DFT results

| Compound | Space group | Case | Theory | Remark | Result | measured |
|---|---|---|---|---|---|---|
| As2STi5 | Pbam, orthorhombic | - | DFT-r2SCAN | - | energy above hull 37 meV/atom; cohesive energy 5.09 eV/atom; states at Fermi level 0.45 per eV per atom; unenhanced Sommerfeld coefficient 8.40 mJ/(mol K²); density 5.61 g/cm³ | - |
| Al3CuLiNiZr3 | P-62c, hexagonal | external pressure of 3 GPa | PBEsol+DMFT | - | electronic heat capacity coefficient γ 11.457 mJ/(mol K²) | - |
| Ti3Ga2O | P4132 | - | DFT-r2SCAN | - | energy above hull 0.0 meV/atom; cohesive energy 5.09 eV/atom; states at Fermi level 0.22 per eV per atom; unenhanced Sommerfeld coefficient 3.18 mJ/(mol K²); density 6.25 g/cm³ | - |
| Hf3N2O3 | Cmcm, orthorhombic | - | DFT-r2SCAN | - | isochoric heat capacity (50 K) 25.6 J/(mol K); isochoric heat capacity (100 K) 65.6 J/(mol K); isochoric heat capacity (200 K) 119.2 J/(mol K); isochoric heat capacity (298 K) 150.4 J/(mol K); isochoric heat capacity (600 K) 184.0 J/(mol K); isochoric heat capacity (1000 K) 193.6 J/(mol K) | - |
| As19Se47Te34 glass | - | - | r2SCAN+rVV10 | a learned potential made the glass | vibrational entropy at 300 K 5.56 k_B per atom; zero-point energy 21.8 meV/atom | - |
| Pd4Sn3Sr4 | C2/c, monoclinic | - | DFT-r2SCAN | - | energy above hull 0.0 meV/atom; cohesive energy 3.84 eV/atom; states at Fermi level 0.42 per eV per atom; unenhanced Sommerfeld coefficient 10.9 mJ/(mol K²); density 6.63 g/cm³; formation energy with spin-orbit coupling -0.800 eV/atom | - |
| InNiPd4 | Cmmm, orthorhombic | external pressure of 3 GPa | PBEsol+DMFT | - | electronic heat capacity coefficient γ 27.222 mJ/(mol K²) | - |
| Ag3Br8Cu | R-3m, rhombohedral | external pressure of 2 GPa | PBEsol+DMFT | - | electronic heat capacity coefficient γ 12.44 mJ/(mol K²) | - |
| scandium trialuminide (ScAl3) | R-3m, rhombohedral | - | DFT-PBEsol | - | mean linear thermal expansion coefficient at 300 K 12.45 10⁻⁶/K; mean Grüneisen parameter at 300 K 1.568; heat capacity at constant pressure at 300 K 91.12 J/(mol K); entropy at 298.15 K 93.24 J/(mol K) | ScAl3 (Pm-3m): linear thermal expansion coefficient 16 10⁻⁶/K (polycrystal, 298 to 1173 K, push-rod dilatometry) |
| Mg2Rh2Si | P4/mbm | - | PBEsol+DMFT | - | electronic heat capacity coefficient γ 6.020 mJ/(mol K²) | - |
| BaO2SrTe2Zn2 | P3m1, trigonal | - | DFT-r2SCAN | - | vibrational entropy (50 K) 40.8 J/(mol K); vibrational entropy (100 K) 111.2 J/(mol K); vibrational entropy (200 K) 215.2 J/(mol K); vibrational entropy (298 K) 286.4 J/(mol K); vibrational entropy (600 K) 419.2 J/(mol K); vibrational entropy (1000 K) 520.0 J/(mol K) | - |
| Ga3RhScSn2Y2 | Amm2, orthorhombic | - | DFT-r2SCAN | - | energy above hull 54 meV/atom; cohesive energy 4.39 eV/atom; states at Fermi level 0.37 per eV per atom; unenhanced Sommerfeld coefficient 7.92 mJ/(mol K²); density 6.79 g/cm³; formation energy with spin-orbit coupling -0.755 eV/atom | - |
| wurtz-kesterite Ag2S4SiZn | - | - | DFT-r2SCAN | - | isochoric heat capacity (50 K) 61.6 J/(mol K); isochoric heat capacity (100 K) 108.0 J/(mol K); isochoric heat capacity (200 K) 157.6 J/(mol K); isochoric heat capacity (298 K) 176.8 J/(mol K); isochoric heat capacity (600 K) 193.6 J/(mol K); isochoric heat capacity (1000 K) 197.6 J/(mol K) | - |
| FLaSi | Cmcm, orthorhombic | - | DFT-r2SCAN | - | energy above hull 0.0 meV/atom; cohesive energy 5.60 eV/atom; states at Fermi level 0.19 per eV per atom; unenhanced Sommerfeld coefficient 1.35 mJ/(mol K²); density 5.32 g/cm³ | - |
| Cu4La3 | Cmcm, orthorhombic | - | DFT-r2SCAN | - | energy above hull 38 meV/atom; cohesive energy 4.05 eV/atom; states at Fermi level 0.82 per eV per atom; unenhanced Sommerfeld coefficient 13.51 mJ/(mol K²); density 7.25 g/cm³ | - |
| Ni3AgAl4 | P4/mmm | (110) surface, 4.1 Å film | PBEsol+DMFT | - | electronic heat capacity coefficient γ 16.568 mJ/(mol K²) | - |